The electron affinity of Sn is 1.11 eV.

The electron affinity of Ag is 1.30 eV.

The electron affinity of Re is 0.060 eV.

The electron affinity of Kr is not positive, as its atom forms no stable anion.

In the gas phase, V has an electron affinity of 0.53 eV as a free atom.

For Cs, the electron affinity is 0.47 eV.